Calculated properties

| compound | space group | case | functional | remark | result | observed |
|---|---|---|---|---|---|---|
| orthorhombic Cs₂LiNaSe₂ | Ibam | - | r2SCAN+rVV10 shifted to the HSE06 gap | - | n_∞ 2.01; optical permittivity ε_opt 4.05; index of refraction n for 589 nm light 2.10; long-wavelength Δn 0.002; birefringence value (Δn) at λ = 589 nm 0.003; V_d 15 | - |
| orthorhombic sodium tellurate (Na₂TeO₄) | Pbcn | - | r²SCAN | - | lattice vibrational free energy at 50 K 65 meV atom⁻¹; lattice vibrational free energy at 100 K 63 meV atom⁻¹; lattice vibrational free energy at 200 K 53 meV atom⁻¹; lattice vibrational free energy at 298 K 36 meV atom⁻¹; lattice vibrational free energy at 600 K -54 meV atom⁻¹; lattice vibrational free energy at 1000 K -229 meV atom⁻¹ | - |
| trigonal erbium oxyselenide (Er₂O₂Se) | P3̄m1 | electron transport | HSE06 | - | peak τ-scaled power factor σS²/τ at 300 K 9.0 ×10¹⁰ W/(m K² s); peak τ-scaled power factor σS²/τ at 600 K 25 ×10¹⁰ W/(m K² s); peak τ-scaled power factor σS²/τ at 900 K 43 ×10¹⁰ W/(m K² s) | - |
| tetragonal BaO₃Pd₂ | I4₁/amd | for T = 300 K | r²SCAN | - | cubic anharmonic force as a percentage of the harmonic force at classical thermal displacements 17; four-phonon percentage of the total scattering rate of heat-carrying phonons 19; off-diagonal contribution to lattice thermal conductivity in percent 11 | - |
| tetragonal ClMoNa₃O₄ | P4/nmm | - | r²SCAN | - | main component V_zz of the EFG tensor at Mo -4.41 ×10²¹ V/m²; η_Q(Mo) 0.00; absolute value of the nuclear quadrupole coupling constant of molybdenum 2.34 MHz; highest Mo NQR frequency 0.703 MHz; main component V_zz of the EFG tensor at O 1.73 ×10²¹ V/m²; η_Q(O) 0.68 | - |
| YGeSi (76.7% Si) | Cmcm | substitutionally disordered alloy | r²SCAN | - | heat of mixing 3.3 meV atom⁻¹; interaction parameter of mixing Ω_mix 0.037 eV per shared site; ρ 4.82 g/cm³; relative volume deviation from Vegard's law -0.1 % | - |
| BaTiOF4 | Pbcm | electrons | HSE06 with spin–orbit coupling | - | 600 K Seebeck coefficient when doped to 1e+18 carriers per cubic centimeter -777 μV/K; 600 K Seebeck coefficient when doped to 1e+19 carriers per cubic centimeter -579 μV/K; 600 K Seebeck coefficient when doped to 1e+20 carriers per cubic centimeter -380 μV/K; 600 K Seebeck coefficient when doped to 1e+21 carriers per cubic centimeter -174 μV/K | - |
| Na3Y2(BO3)3 | Amm2 | - | r²SCAN | - | n-type DOS effective mass 0.56 m_0; effective conduction band density of states (300 K) 1.1e+19 cm^-3; energy separation between the two lowest conduction bands 1.52 eV; m_h* 2.7 m_0; m_dh* 3.0 m_0; valence band effective density of states N_v at 300 K 1.3e+20 cm^-3 | - |
| tetragonal BGaIn₂Sb₄ | I4̄2m | - | PBEsol | - | K_0 54 GPa | - |
| Sr2RhPt3Zn4 | P-4m2 | - | r²SCAN | - | perceptual lightness L* 81; color coordinate a* 1; CIE 1976 b* coordinate 5; C* value in CIELAB color space 6 | - |
| tetragonal Cu₂S₄SiSr | I4̄2m | - | HSE06 | - | computed E_g (direct) 2.54 eV; computed band-gap energy (incl. SOC) 2.54 eV | Cu2S4SiSr (P31): smallest direct gap 3.4 eV (powder, diffuse reflectance); Cu2S4SiSr (trigonal): band gap 3.04 eV |
| tetragonal CoFePtRh | I4̄m2 | - | r²SCAN | - | K_0 209 GPa | - |
| rhombohedral Cl₈Cs₃K₃Mn | R3̄m | - | r2SCAN+U+rVV10 | - | n(Cl 3p) per atom summed over filled states 5.8; VBM-referenced center of mass of the occupied Cl 3p partial DOS -1.52 eV | - |
| Mg4P6N12S | I-43m | Tb on Mg's site | r2SCAN with HSE06 band edges | - | luminescence band width at 300 K for capture of a hole by the defect with charge 0 0.63 eV | - |
| VCu3 | Pm-3m | - | r²SCAN | doubtful | VRH shear modulus G 45.82 GPa; polycrystalline Young's modulus (Hill) 124.2 GPa; ν_VRH 0.355; longitudinal sound speed in the polycrystalline material 5.061 km/s; polycrystalline transverse sound velocity 2.399 km/s; Θ_D (elastic) 345.4 K | - |
| SrGa2O4 | P21 | Mg on Ga's site, site 2a at 0.29 0.33 0.81 | r2SCAN with HSE06 band edges | - | emission FWHM at 300 K for electron capture in charge state 0 0.68 eV | - |